DFT results

Sn4Se3S [Pm] by r²SCAN+rVV10 -> theoretical direct-gap volume deformation potential a_V 4.60 eV, K 29.3 GPa
Ra2BiNbO6 [R-3] by r²SCAN shifted to the HSE06 gap -> long-wavelength refractive index 2.25, electronic contribution to the dielectric constant 5.08, refractive index n (λ = 589 nm) 2.34, long-wavelength birefringence 0.003, optical birefringence at 589 nm 0.002, Abbe number (ν_d) 19
Li2Bi4Se7 [P-3m1] by r²SCAN+rVV10 -> theoretical electronic band gap 0.00 eV
Na2ZnCl4 [Pnma] by r²SCAN -> volume per atom 25.0 A^3/atom
NaClO4·H2O [C2/c] by r²SCAN -> Fröhlich coupling constant α for electrons 4.24, electron polaron stabilization energy 189 meV, m*_pol (electron) 1.6 m0, Fröhlich coupling constant α for holes 18.1, average LO phonon energy 42 meV
CsAl(NH2)4 [P4/n], electrons by HSE06 + SOC -> S (300 K, doping 1e+18 cm⁻³) -378 μV/K, S (300 K, doping 1e+19 cm⁻³) -190 μV/K, S (300 K, doping 1e+20 cm⁻³) -57 μV/K
SrPd3Ga2 [P6/mmm] by r²SCAN (remark: metallic, and in good metals electrons carry most of the heat) -> bulk modulus divided by modulus of rigidity 2.09, longitudinal sound velocity v_L 4.70 km/s, S-wave velocity V_S 2.54 km/s, mean acoustic wave velocity 2.84 km/s, Debye characteristic temperature 320 K, minimal lattice thermal conductivity (k_min) 0.78 W m⁻¹ K⁻¹
La3NiRh [C2/m] by r²SCAN -> hyperbolic bandwidth 0.00 eV, avg. Im ε_inter for λ from 800 to 2500 nm 35
orthorhombic Ba2P2O7 (011), terminated by a half layer of Ba over O, from the bulk band edges by r²SCAN -> conduction band minimum below the vacuum level -0.71 eV
NaLuS2 [R-3m], sodium vacancy by r²SCAN with HSE06 band edges (remark: further charges may be stable) -> ε(+/−) − E_v 0.17 eV, E_c − ε(+/−) 3.11 eV
CaCu2Au3 [P6/mmm] by HISS -> electronic DOS in a window of about ±0.2 eV centered on the Fermi energy 0.335 states/eV per atom
Nd2NiMnO6 double perovskite, 300 K by r²SCAN+U -> phononic part of the thermal conductivity for heat flow along the crystallographic a axis 6.4 W m⁻¹ K⁻¹, b-axis lattice thermal conductivity 5.0 W m⁻¹ K⁻¹, κ_lat (c axis) 6.5 W m⁻¹ K⁻¹
Hg3ZnSe2Te2 [P3m1] by GGA-PBEsol -> theoretical electronic band gap 0.00 eV
CsBiCd2Br8 [C2/m] by r²SCAN+rVV10 -> NN Cd–Br separation 2.52 Å, NN Bi–Br separation 2.86 Å, NN Cs–Br separation 3.64 Å
In0.25Ga0.75N [P63mc], random alloy by HSE -> theoretical electronic band gap 2.32 eV; vs experiment: In0.25Ga0.75N (alloy, P63mc): band gap 2.55 eV (film, 105 nm, 295 K, optical transmission)
Ca4As3 [Pbam] by HSE -> theoretical smallest direct gap 1.40 eV, theoretical band gap including spin-orbit coupling 1.12 eV
NiAu2F8 [C2] by r²SCAN+U+rVV10 -> elastic modulus c46 -6.8 GPa
SnSe2 [I4/mmm] by rVV10 (remark: doubtful) -> electronic DOS in a window of about ±0.2 eV centered on the Fermi energy 0.668 states/eV per atom
HgZn4S5 [I-4], under biaxial strain of -0.8% in the (001) plane by r²SCAN -> total (electronic + ionic) dielectric constant 10.2
SrSbSe3 [P212121] by r²SCAN+rVV10 -> E_f -1.13 eV atom⁻¹
SnSi2S6 [C2/c], 600 K by r²SCAN -> phonon frequency below which 50% of the heat is carried 35 1/cm, phonon frequency below which 90% of the heat is carried 122 1/cm
AuTaTe5 [Cmcm] by HSE -> theoretical band gap including spin-orbit coupling 0.00 eV
CaIrO3-type NaZnF3 by r²SCAN -> theoretical electronic band gap 5.00 eV
MgZnSn2As4 [I-4], 300 K by r²SCAN+rVV10 -> phononic part of the thermal conductivity for heat flow along the crystallographic a axis 12 W m⁻¹ K⁻¹, b-axis lattice thermal conductivity 12 W m⁻¹ K⁻¹, κ_lat (c axis) 12 W m⁻¹ K⁻¹